Calculations on Y2Cu6B (Fm-3m, #225) with vdW-DF2 yield a volume of 16.5 Å³ per atom.

With r²SCAN, we obtain for IrGe (P6_3/mmc, #194) a volume of 16.2 Å³ per atom. As measured, IrGe (Pnma) has a volume of 15.37 Å³/atom (diffraction).